Simulation summary

Calculations on monoclinic Cs2Sn2S5 (space group #15) with r2SCAN+rVV10 yield a formation energy of -0.94 eV/atom.
With DFT (r2SCAN), we obtain for tetragonal TlCuF3 (space group #123) a largest atomic moment of 0.87 μB, a magnetisation of 0.17 T and a lead of parallel spins over the best other order of 4 meV per magnetic atom.
With DFT (r2SCAN), we obtain for rhombohedral CsPd3PbSe2 (space group #166) a calculated band gap of 0.00 eV.
With hybrid DFT (HSE06), we obtain for rhombohedral LaSb5O12 (space group #166) a calculated band gap of 4.70 eV.
With DFT (r2SCAN), we obtain for low-cristobalite aluminium orthophosphate (space group #20) an electronic permittivity of 2.15, a lowest optical vibration at Γ of 49 cm⁻¹ and a highest vibration at Γ, with the longitudinal shift of 1259 cm⁻¹. In the lab, AlPO4 (P3221) shows an electronic permittivity of 2.32 (in the basal plane, optical value quoted from Weber's handbook).
With r2SCAN+rVV10, we obtain for orthorhombic Fe2NI (space group #33) a density of 5.82 g/cm³, an energy above competing phases of 202 meV/atom and a cohesive energy of 4.05 eV/atom.
With DFT (r2SCAN), we obtain for delafossite copper indium oxide (space group #166) a calculated smallest direct gap of 1.167 eV.
With DFT (r2SCAN), we obtain for hexagonal Na4ScO2F3 (space group #186) a formation energy of -3.00 eV/atom.